crystal; space group; system; measured; method; remark; mean atomic volume [Å3/atom]
aluminium arsenate (AlAsO4); #109; -; AlAsO4 (P3121): volume 13.61 Å³/atom (173 K, diffraction); hybrid DFT (HSE06); -; 9
Mg3YPd4; P4/mmm; -; -; PET-OMAD-S (machine-learned potential); -; 17
TiVB2; #26; at 10 GPa; -; BEEF-vdW; -; 9
Na2PuZr2Te6; C2/m; -; -; r2SCAN+rVV10; -; 31
corundum-type indium sesquioxide; #167; (11-20) plane strained biaxially by -0.75%; unstrained In2O3 (R-3c): volume 12.61 Å³/atom (diffraction); DFT (r2SCAN); -; 13
BaPbS4; I4; -; -; r2SCANh; -; 26
Sc3InY2N6; #156; -; -; DFT-PBEsol; -; 12
cubic niobium(IV) carbide; -; -; volume 11.16 Å³/atom (diffraction); DFT-PBEsol; -; 11
Sr3Zn2Ga2; #12; -; -; DFT (r2SCAN); -; 29
sulphur (S); #67; at 1 GPa; S (Fddd) at ambient pressure: volume 25.32 Å³/atom (diffraction); rVV10; -; 23
Ba3PoSe2; #164; -; -; r2SCAN+rVV10; -; 39
CuMnPdO4; Imma; -; -; r2SCAN+U; -; 11
La2Au3ZnGe4; #115; -; -; DFT (r2SCAN); -; 21
WC-type niobium mononitride; -; (10-10) plane strained biaxially by -2%; unstrained NbN (P-6m2): volume 10.44 Å³/atom (diffraction); DFT (LDA); -; 10
SnTiS2Se2; P3m1; at 6 GPa; -; rVV10; -; 21
Rb2Cd3O4; #15; -; -; DFT (r2SCAN); -; 19
ZnIn2GeN4; #121; -; -; PBE0; -; 13
BiScTe3; #186; -; -; r2SCAN+rVV10; -; 33
tetragonal perovskite potassium niobium oxide; -; [001] axis strained uniaxially by -3%; unstrained KNbO3 (P4mm): volume 12.98 Å³/atom (diffraction); DFT (LDA); doubtful; 12
La2MnRh2; #71; -; -; PET-OMat-S (machine-learned potential); -; 22
MgLa2SiO6; C2/m; -; -; DFT (r2SCAN); -; 11
Sc2Pt4AlSi; #38; -; -; DFT-PBEsol; -; 16
CsAg2Br2F; #11; -; -; r2SCAN+rVV10; -; 25
Cd4HgTe5; #119; -; -; Stillinger-Weber (force field); -; 34